Simulation summary

1. P42/mnm FeF2(110)/Pn-3m SiC2N4(100) heterostructure: r2SCAN+rVV10 with HSE06 band edges VBO (FeF2 − SiC2N4) 1.67 eV, CBO (FeF2 − SiC2N4) -0.184 eV
2. ErPO4 (I41/amd): rev-vdW-DF2 E_f -3.19 eV atom⁻¹; vs experimental value: formation enthalpy -1985 kJ/mol (powder, 298 K, oxide-melt drop solution calorimetry)
3. TaGe (P213): r²SCAN bulk modulus B0 188 GPa
4. Mn7Fe (Fm-3m): r²SCAN d(log moment)/d(log volume) 0.68, bulk modulus 101 GPa
5. D019 Fe3Ga (P63/mmc), (10-10) surface, 8.8 Å film: HSEsol (remark: doubtful: it includes the strain energy of another functional's geometry) surface formation energy 1.76 J m⁻²
6. YCr2Ga2C (P4/mmm): HSE06 net magnetic moment μ 0.64 μ_B/atom
7. Mg4Pd9Al24 (P-1): r²SCAN average QTAIM charge of Mg 1.60 e, average QTAIM charge of Pd -3.88 e, average QTAIM charge of Al 1.19 e
8. ScRhSi (Pnma): r²SCAN TCR at 300 K 0.38 % per K, ρ(77 K) 5.5 micro-ohm cm, ρ_wire (8 nm, 300 K, best of three axes) 46 micro-ohm cm, current-weighted average electron MFP ⟨ℓ⟩ at 300 K 6.4 nm, transport relaxation time τtr (Drude model, 300 K) 15 fs, electronic thermal conductivity κe at 300 K estimated using the Wiedemann-Franz law 16 W/(m K)
9. KAg3Sn4Ge3Si3As12 (R3): r2SCAN+rVV10 density 5.41 g/cm^3, decomposition energy ΔEd (compound minus competing phases) 30 meV per atom, cohesion energy 3.48 eV atom⁻¹
10. V2Ru3In (P4/mmm): r²SCAN interband part of Im ε(ω) at a photon energy of 3 eV 31, interband part of Im ε(ω) at a photon energy of 5 eV 10
11. Sc2CuSe (Cmcm): r²SCAN C_abs/V of a small sphere in water (400–700 nm) 24 μm²/μm³, C_abs/V of a small sphere in water (700–1350 nm) 9.0 μm²/μm³
12. stannite-type Cu2CdSnSe4, Mn incorporated on the Sn sublattice (Mn_{Sn}), in the growth that favours it most: r2SCAN with HSE06 band edges (remark: further charges may be stable) E_f(q = -1, EF = E_VBM) 1.58 eV, E_f(q = -2, EF = E_VBM) 1.99 eV
13. ThCrB4 (Pbam): r²SCAN Drude plasma energy ħΩ_p 2.37 eV, Fermi-surface rms average of vF 3.23 ×10⁵ m/s, product of electrical resistivity ρ and carrier mean free path λ 30.7 ×10⁻¹⁶ Ω m², ωp,min 1.67 eV, largest principal plasma frequency 3.02 eV, ρλ product along the best axis 20.1 ×10⁻¹⁶ Ω m²
14. InF3 (R-3c): PET-OMat (a learned potential that was trained on PBE), at its own relaxed structure and not DFT's volume 16.2 Å³ per atom; vs experimental value: volume 15.19 Å³/atom (diffraction)
15. Ba2Nb2TeO10 (Pbca): r2SCAN shifted to the HSE06 gap n (E ∥ a, λ = 589 nm) 2.01, refractive index nb at 589 nm 2.01, nc(589 nm) 1.96
16. Ba2AlTe3O12 (R-3m): r²SCAN orbital-resolved DOS at EF for Ba 5d (eV⁻¹ per Ba atom) 0.015, orbital-resolved DOS at EF for Al 3p (eV⁻¹ per Al atom) 0.018, orbital-resolved DOS at EF for Te 5s (eV⁻¹ per Te atom) 0.24, orbital-resolved DOS at EF for Te 5p (eV⁻¹ per Te atom) 0.013, orbital-resolved DOS at EF for O 2p (eV⁻¹ per O atom) 0.093
17. ZnSnSbAs (Cc), C on Sb's site: r2SCAN+rVV10 with HSE06 band edges E(0/−) - E_VBM 0.01 eV, E_CBM - E(0/−) 0.50 eV
18. Sc2Fe3Ir (R-3m): r²SCAN d(log moment)/d(log volume) 0.86, bulk modulus 144 GPa
19. CaNi3P2 (C2/m): r²SCAN elastic tensor component C11 227 GPa, elastic tensor component C12 86.9 GPa, elastic tensor component C13 93.6 GPa, elastic tensor component C22 242 GPa, elastic tensor component C23 78.1 GPa, elastic tensor component C33 205 GPa
20. NiAs-type IrSb (11-20) surface, 8.0 Å film: r2SCAN+SOC (remark: doubtful) electronic density of states near the Fermi level (within about 0.2 eV) 0.548 states/eV per atom
21. Ruddlesden-Popper Sr2TiO4: r²SCAN (remark: without LO-TO splitting) highest Γ-point phonon frequency 564 1/cm; vs experimental value: highest zone-centre phonon 578 cm⁻¹ (powder, Raman)
22. BaCaMgAu2 (I-4m2): MS2 (remark: doubtful: it includes the strain energy of another functional's geometry) E_f -0.54 eV atom⁻¹
23. In2Al4As5P (P3m1): GFN1-xTB (tight binding) volume 23.0 Å³ per atom
24. Rb2YbNb2O7 (I4/mmm): r²SCAN Nb quadrupolar coupling magnitude 77.9 MHz, Nb NQR frequency ν_NQR (highest line) 13.0 MHz